Simulation summary

HSE06 run on SrLi2SiTe4 (I-42m, no. 121) finished: calculated minimum direct band gap = 1.26 eV, bandgap calculated with spin–orbit coupling (SOC) = 1.23 eV, calculated minimum direct band gap with spin-orbit coupling = 1.23 eV
HSE06 run on BaLa2MnTeS4 (I4/mcm) finished: calculated minimum direct band gap = 1.67 eV
HSE06 run on Ta2O3(SO3)2 (P21/c) finished: calculated minimum direct band gap = 4.01 eV, bandgap calculated with spin–orbit coupling (SOC) = 3.88 eV, calculated minimum direct band gap with spin-orbit coupling = 3.93 eV
GW (G₀W₀@r2SCAN) run on Al2WO6 (P42/mnm) finished: calculated minimum direct band gap = 3.55 eV, quasi-particle pole strength at the valence band top = 0.76, renormalisation factor Z at the conduction-band minimum = 0.80, bandgap calculated with spin–orbit coupling (SOC) = 3.54 eV, calculated minimum direct band gap with spin-orbit coupling = 3.54 eV
HSE06 run on Nb2EuBa3O9 (P-3m1, no. 164) finished: calculated minimum direct band gap = 0.47 eV
HSE06 run on TmErLi2S4 (P2/m, no. 10) (remark: 4f levels left out) finished: calculated minimum direct band gap = 2.96 eV
r2SCAN+U run on manganese(II) chromate (Cmcm, no. 63) finished: calculated minimum direct band gap = 0.65 eV
r2SCAN run on NbPuBa2O6 (C2/m, no. 12) finished: calculated minimum direct band gap = 0.54 eV, bandgap calculated with spin–orbit coupling (SOC) = 0.15 eV
HSE06 run on RuTiTe (F-43m, no. 216) finished: calculated minimum direct band gap = 1.96 eV, bandgap calculated with spin–orbit coupling (SOC) = 1.63 eV, calculated minimum direct band gap with spin-orbit coupling = 1.93 eV
r2SCAN run on RhLi2Cl6 (P21/c, no. 14) finished: calculated minimum direct band gap = 0.34 eV
HSE06 run on WFeLi2O6 (P1, no. 1) finished: calculated minimum direct band gap = 1.46 eV, bandgap calculated with spin–orbit coupling (SOC) = 1.31 eV
HSE06 run on Sr4Se3S (P2/c) finished: calculated minimum direct band gap = 3.12 eV, bandgap calculated with spin–orbit coupling (SOC) = 3.00 eV, calculated minimum direct band gap with spin-orbit coupling = 3.00 eV
r2SCAN run on Zr3Pd4Bi2Sb2 (I-42m) finished: calculated minimum direct band gap = 1.12 eV, bandgap calculated with spin–orbit coupling (SOC) = 0.49 eV
HSE06 run on NbAg7S6 (Pc, no. 7) finished: calculated minimum direct band gap = 1.74 eV, bandgap calculated with spin–orbit coupling (SOC) = 1.68 eV, calculated density = 5.58 g/cc, energy above the lowest-energy combination of other phases = 55 meV/atom
HSE06 run on HgPdF4 (P21/c) finished: calculated minimum direct band gap = 2.51 eV
HSE06 run on Cs2CeCl6 (Fm-3m) finished: calculated minimum direct band gap = 3.35 eV, bandgap calculated with spin–orbit coupling (SOC) = 3.26 eV
r2SCAN run on PtBaTeO6 (P312, no. 149) finished: calculated minimum direct band gap = 2.66 eV, bandgap calculated with spin–orbit coupling (SOC) = 2.47 eV
HSE06 run on NaLiZnF4 (Cmcm) finished: calculated minimum direct band gap = 7.32 eV, bandgap calculated with spin–orbit coupling (SOC) = 7.31 eV
HSE06 run on VCaNa2Cl6 (R3, no. 146) finished: calculated minimum direct band gap = 4.41 eV
r2SCAN run on ZnCuRbF6 (Imma, no. 74) finished: calculated minimum direct band gap = 0.85 eV
HSE06 run on Mo4O4(PO4)5 (Cc) finished: calculated minimum direct band gap = 1.43 eV
HSE06 run on AlLaN2 (Pna21, no. 33) finished: calculated minimum direct band gap = 2.97 eV, bandgap calculated with spin–orbit coupling (SOC) = 2.87 eV
HSEsol run on huntite-type gadolinium ferroborate finished: calculated minimum direct band gap = 3.78 eV
HSE06 run on Co5CuLi4O12 (C2/m, no. 12) finished: calculated minimum direct band gap = 1.05 eV
HSE06 run on UAgNa2Cl8 (P2/m, no. 10) finished: calculated minimum direct band gap = 1.74 eV
HSE06 run on maricite-type VMgAgO4 finished: calculated minimum direct band gap = 4.00 eV, calculated density = 4.85 g/cc, energy above the lowest-energy combination of other phases = 13 meV/atom
HSE06 run on BeNaKH4 (P63, no. 173) finished: calculated minimum direct band gap = 5.86 eV, bandgap calculated with spin–orbit coupling (SOC) = 5.66 eV
HSE06 run on PuTeBr (Cmcm) finished: calculated minimum direct band gap = 2.31 eV
LDA run on SrGeO3 (Pm-3m) finished: calculated minimum direct band gap = 1.33 eV [observed: smallest direct gap = 3.5 eV (cubic perovskite)]
HSE06 run on IrF4 (P21/c) finished: calculated minimum direct band gap = 2.05 eV
HSE06 run on CaMgTe2O6 (C2/c, no. 15) finished: calculated minimum direct band gap = 4.55 eV, bandgap calculated with spin–orbit coupling (SOC) = 4.40 eV, calculated minimum direct band gap with spin-orbit coupling = 4.54 eV
r2SCAN+rVV10 run on nitryl hexafluoroantimonate (Cmmm, no. 65) finished: calculated minimum direct band gap = 4.38 eV, bandgap calculated with spin–orbit coupling (SOC) = 4.29 eV